Calculated properties

We ran r²SCAN+rVV10 on WMo2Te6 (space group Pmn21) and found that its V/N is 26.2 Å³/atom.

When orthorhombic Ge2 S1 Se1 (space group Pmc2₁, orthorhombic) is calculated with r²SCAN+D4, the V/N is 22.6 Å³/atom.

We ran r2SCAN meta-GGA on Sc4RhGa2Al (space group R-3m) and found that its V/N is 18.3 Å³/atom.

We ran r2SCAN meta-GGA on hexagonal Laves phase ZrAl₂ and found that its V/N is 17.6 Å³/atom.

When tetragonal Nb2 Ta5 (space group I4/mmm, tetragonal) is calculated with r2SCAN meta-GGA, the V/N is 18.0 Å³/atom.

When orthorhombic Ga2 Ir2 Rh1 Sn1 Y3 (space group Amm2, orthorhombic) is calculated with r2SCAN meta-GGA, the V/N is 19.7 Å³/atom.

We ran OFR2 on trigonal Au1 Ti1 W1 (space group P3̄m1, trigonal) and found that its V/N is 16.1 Å³/atom.

When orthorhombic In4 P3 Sb1 (space group Pmm2, orthorhombic) is calculated with GFN1-xTB (tight binding), the V/N is 28.2 Å³/atom.

We ran HSE06+D3 on triclinic C₈H₈OSe₂ (space group P1̄, triclinic) and found that its V/N is 11.3 Å³/atom.

When tetragonal Al1 Ti4 (space group I4/mmm, tetragonal) is calculated with PET-OMat-S (machine-learned potential), the V/N is 16.9 Å³/atom.

We ran r²SCAN+rVV10 on orthorhombic Hg1 Po1 (space group Pnnm, orthorhombic) and found that its V/N is 35.5 Å³/atom. When Hg1 Po1 (Fm-3m) is measured, the volume is 30.52 Å³/atom (diffraction).

We ran DFT (PBEsol) on rhombohedral Ba1 Rh2 Sn1 (space group R3̄m, rhombohedral) and found that its V/N is 24.6 Å³/atom.

When tetragonal Ag1 Cs1 Mg1 Te2 (space group I4̄m2, tetragonal) (under uniaxial strain of -1.5% in the [100] direction) is calculated with DFT (PBEsol), the V/N is 31.9 Å³/atom.

We ran r2SCAN meta-GGA on cubic Au1 H6 Rb2 Tl1 (space group Fm3̄m, cubic) and found that its V/N is 15.4 Å³/atom.

When CuAu6Zn8 (space group R-3) is calculated with r2SCAN meta-GGA, the V/N is 17.1 Å³/atom.

When tetragonal Pd8 Sc1 (space group I4/mmm, tetragonal) is calculated with r2SCAN meta-GGA, the V/N is 15.2 Å³/atom.